At the r2SCAN meta-GGA level, Ba3Zn2As4 (C2/m, monoclinic) shows a density of 5.521 g/cm³, a mean distance to the nearest neighbour of 2.792 Å, a lattice constant a of 16.95 Å, a lattice constant b of 4.490 Å, a lattice constant c of 7.260 Å and a β of the conventional cell of 113.5 °. Experiment gives it a = 16.916, b = 4.497, c = 7.225 Å (single crystal, single-crystal X-ray diffraction, on the paper's own axes). At the r2SCAN+U+rVV10 level, FeAlW2O6F6 (R3, rhombohedral) shows a density of 5.57 g/cm³. At the r2SCAN meta-GGA level, NbSiO4 (P1) (no spin) shows a density of 3.96 g/cm³ and a cohesive energy of 6.61 eV/atom. At the r2SCAN+rVV10 level, TeO2 (Ia-3, cubic) shows a density of 5.76 g/cm³, an energy above competing phases of 71 meV/atom and a cohesive energy of 3.77 eV/atom. Experimentally, TeO2 (P41212) has a cohesive energy of 241.8 kcal/mol. Experimentally, TeO2 (α (paratellurite), P41212) has a density of 6 g/cm³ (single crystal). According to r2SCAN meta-GGA, ScAu15 (Im-3m) has a density of 17.63 g/cm³, a cohesive energy of 3.62 eV/atom and a states at Fermi level of 0.36 per eV per atom. At the r2SCAN meta-GGA level, SrCuS2O6 (P2_1, monoclinic) shows a density of 3.79 g/cm³, an energy above competing phases of 55 meV/atom, a cohesive energy of 4.66 eV/atom and a states at Fermi level of 0.08 per eV per atom. At the r2SCAN+rVV10 level, Mg3P16Te3 (Pmn21) shows a density of 2.94 g/cm³, an energy above competing phases of 53 meV/atom and a cohesive energy of 3.40 eV/atom. At the r2SCAN meta-GGA level, La3Cu9Zn2 (Immm) shows a density of 7.72 g/cm³, an energy above competing phases of 33 meV/atom, a cohesive energy of 3.73 eV/atom and a states at Fermi level of 0.45 per eV per atom. At the r2SCAN meta-GGA level, Co5Ga4Sb2 (C2/m, monoclinic) shows a density of 8.20 g/cm³, an energy above competing phases of 90 meV/atom, a cohesive energy of 3.73 eV/atom and a states at Fermi level of 0.43 per eV per atom. According to r2SCAN+U, LiTi2V3O8 (R-3m) has a density of 4.28 g/cm³, an energy above competing phases of 22 meV/atom and a states at Fermi level of 0.22 per eV per atom. According to r2SCAN+rVV10, Mg2ZnS3 (Cmc21) has a density of 2.71 g/cm³, an energy above competing phases of 44 meV/atom and a cohesive energy of 3.84 eV/atom. According to r2SCAN+rVV10, a-Se78Ga22 (remark: a learned potential made the glass) has a density of 4.472 g/cm³, a Young's modulus of 18.975 GPa, a mean coordination of 2.610, a mean bond length of 2.404 Å and a formation energy of -0.268 eV/atom.